First-principles data

| Formula | Symmetry | Case | Theory | Remark | Result | lab value |
|---|---|---|---|---|---|---|
| ZB GaAs | - | S_As–S_As complex | HSE06 | shallow levels aren't counted | max. stable charge state 2 e | - |
| Ba2SiO4 | Pnma, #62 | - | r2SCAN shifted to the HSE06 gap | - | long-wavelength index of refraction 1.70; clamped-ion dielectric permittivity ε(∞) 2.88; real refractive index (589 nm) 1.72; long-wavelength refractive-index anisotropy 0.006; birefringence (λ = 589 nm) 0.008; Abbe value 50 | refractive index = 1.83 (at 589 nm, greatest principal value, immersion) |
| Zr5ZnSb3 | P63/mcm, #193 | - | r²SCAN | - | mean atomic volume 21.0 A^3/atom | - |
| La2RuPt3Ge4 | P-4m2, #115 | - | r²SCAN | metallic, and in good metals electrons carry most of the heat | ratio of bulk to shear moduli (K/G) 2.32; longitudinal wave velocity 4.55 km/s; speed of sound (transverse waves) 2.38 km/s; vm 2.66 km/s; Debye characteristic temperature 296 K; glass limit of κ_lat 0.72 W/(m K) | - |
| brannerite-type CdV2O6 | - | O_i defect, at the defect's most favorable μ limit | r2SCAN with HSE06 band edges | - | E_form (EF at midgap) 2.49 eV | - |
| MnCN2 | P63/mmc, #194 | - | HSE06 | not the ground state | computed Eg 2.58 eV | MnCN2 (R-3m): band gap = 3.4 eV (powder, 295 K, N K-edge X-ray emission and absorption) |
| Au3AgIn3Sb2 | C2221 | - | OFR2 | doubtful: it includes the strain energy of another functional's geometry | E_f -0.12 eV per atom | - |
| TlCdTeCl | P3m1, #156 | - | r2SCAN+rVV10 | - | CBM effective mass 0.23 m_0 | - |